DFT results

Ga₅Y₃O₁₂ (Ia-3d) by r2SCAN+rVV10 -> longitudinal speed of sound 7.18 km/s, transverse speed of sound 3.94 km/s, Debye temperature 580 K; vs expt.: Debye temperature = 584.5 K (garnet)
a-Si₀.₇₉Al₀.₁₁B₀.₁Ox by r2SCAN+rVV10 (remark: a learned potential made the glass; the cells have voids) -> longitudinal speed of sound 5.82 km/s, transverse speed of sound 3.37 km/s
tetragonal YLiF₄ by rev-vdW-DF2 -> longitudinal speed of sound 5.66 km/s, transverse speed of sound 2.88 km/s, Debye temperature 415 K
CaF2-type CoSi₂ by vdW-DF-cx -> longitudinal speed of sound 7.52 km/s, transverse speed of sound 3.77 km/s, Debye temperature 538 K; vs expt.: Debye temperature = 520 K (calorimetric, low-temperature specific heat)
α-Co (P6₃/mmc) by vdW-DF-cx -> longitudinal speed of sound 6.52 km/s, transverse speed of sound 3.56 km/s, Debye temperature 539 K; vs expt.: longitudinal speed of sound = 5.73 km/s (polycrystal), transverse speed of sound = 3.049 km/s (298 K), Debye temperature = 460 K (calorimetric, low-temperature limit)
Fe₂As (P4/nmm) by rVV10 -> longitudinal speed of sound 4.82 km/s, transverse speed of sound 2.13 km/s, Debye temperature 298 K; vs expt.: Debye temperature = 296 K (polycrystal, calorimetric, low-temperature specific heat)
a-Si₀.₅₇B₀.₄₃Ox by r2SCAN+rVV10 (remark: a learned potential made the glass; the cells have voids) -> longitudinal speed of sound 5.00 km/s, transverse speed of sound 2.95 km/s
amorphous Si48B18Zn18K16 oxide by r2SCAN+rVV10 (remark: a learned potential made the glass; the cells have voids) -> longitudinal speed of sound 4.33 km/s, transverse speed of sound 2.50 km/s